## Rb₂CoAuO₄ (space group Amm2, orthorhombic)
r²SCAN + SOC results
local orbital moment on Co for spin quantisation along the a axis: 0.077 Bohr magnetons
orbital magnetic moment of cobalt with spins along c: 0.082 Bohr magnetons

## Ba₆Ti₅OS₁₅ (space group C222₁, orthorhombic)
r²SCAN results
electron occupation of the 3p subshell per sulfur atom: 4.9
occupied S 3p band center relative to the valence band maximum: -2.04 eV

## Ba₂AuP (space group R3m, rhombohedral)
r²SCAN+rVV10 results
bulk modulus: 29 GPa

## RhSi(111) (P2₁3) on top of ScAl₃C₃(0001) (P6₃/mmc)
r²SCAN+rVV10 results
d_min (film–substrate): 1.86 Å
interface dipole potential: 2.66 eV

## Ag₃HfCl₈ (space group C222, orthorhombic)
r²SCAN+rVV10 results
DOS at the Fermi level (SOC included): 0.37 per eV per atom

## NaTlCaCl₄ (space group Imma, orthorhombic)
r²SCAN+rVV10 results
average electron effective mass: 1.70 m0

## PdZrTe₂ (space group P2₁/c, monoclinic)
r²SCAN+rVV10 results
density of states at the Fermi energy: 0.12 per eV per atom

## defect chalcopyrite ZnGa2Se4 (space group I-4)
r²SCAN results
band gap pressure coefficient: 69.9 meV/GPa
theoretical ∂E_g/∂(ln V): -3.10 eV
theoretical logarithmic volume derivative of the minimum direct bandgap: -3.10 eV
bulk modulus under hydrostatic loading: 44.3 GPa
experimental value: ZnGa2Se4 (defect stannite, I-42m): bulk modulus 47 GPa (powder, 300 K, high-pressure X-ray diffraction)

## Sc₂InAlN₄ (space group Pm, monoclinic), uniaxial strain ∥ [010]: +1%
HSE06 results
theoretical minimum direct energy gap: 3.236 eV

## KZnBr3·2H2O (space group P21/c)
r²SCAN results
shear modulus of elasticity: 6.4 GPa
tensile modulus: 16.6 GPa
ν: 0.30
crystallographic density D_x: 3.09 g/cc
bulk modulus under hydrostatic loading: 14.0 GPa
universal anisotropy index A^U: 0.38
experimental value: KZnBr3(H2O)2 (β, P212121): density 3 g/cm³ (single crystal, directly measured density)

## ZnSiO3 (space group Pbca)
r²SCAN results
net magnetic moment μ: 0.00 μ_B/atom

## CaRu₂C₂ (space group I4/mmm, tetragonal)
r²SCAN results
remark: metallic, and in good metals electrons carry most of the heat
K/G: 2.23
speed of sound (longitudinal): 5.50 km/s
shear sound velocity: 2.91 km/s
average speed of sound: 3.26 km/s
Debye characteristic temperature: 400 K
κ_ph,min: 1.1 W/m-K

## Cs₃ReCl₂F₆ (space group C2/m, monoclinic)
r²SCAN results
N_V (300 K): 9.6e+20 cm⁻³
E(VB) − E(VB−1) in the spin channel of the valence-band maximum: 0.00 eV
splitting between the highest spin-up and highest spin-down valence states: 1.00 eV

## V₅Rh₄Pt (space group P4/mmm, tetragonal)
r²SCAN results
maximum local spin magnetic moment μ_spin within a sphere: 0.80 Bohr magnetons

## Li2ThAu4 (space group I4/mmm)
r²SCAN results
net magnetic moment μ: 0.00 μ_B/atom

## Sr₂Pd₃Ga₅ (space group Ibam, orthorhombic)
r²SCAN results
electron occupation of the 4d subshell per palladium atom: 9.3
centre of gravity of the occupied Pd 4d states with respect to the Fermi energy: -3.36 eV
electron occupation of the 4s subshell per gallium atom: 1.3
centre of gravity of the occupied Ga 4s states with respect to the Fermi energy: -6.27 eV
electron occupation of the 4p subshell per gallium atom: 2.3
centre of gravity of the occupied Ga 4p states with respect to the Fermi energy: -2.73 eV